Simulation summary

According to DFT (PBEsol), NbRu2Li [Fm-3m, No. 225] has a volume of 13.8 Å³/atom.
According to DFT (r2SCAN), BaGaB4O8(OH)·H2O [P-1, No. 2] has an elastic constant (C24) of -21.4 GPa, an elastic constant (C25) of 0.0 GPa, an elastic constant (C26) of 3.1 GPa, an elastic constant (C34) of -4.1 GPa, an elastic constant (C35) of 5.6 GPa and an elastic constant (C36) of 2.2 GPa.
According to DFT (LDA), rock-salt SrO [Fm-3m] (remark: without LO-TO splitting) has a top optical phonon of 220 cm-1. Measurements on it find a highest zone-centre phonon of 224.2 cm⁻¹ (TO mode).
According to DFT (PBEsol), BaYAgSe3 (110) [Cmcm, No. 63] (4.0 Å film) has a surface electron affinity of 3.58 eV.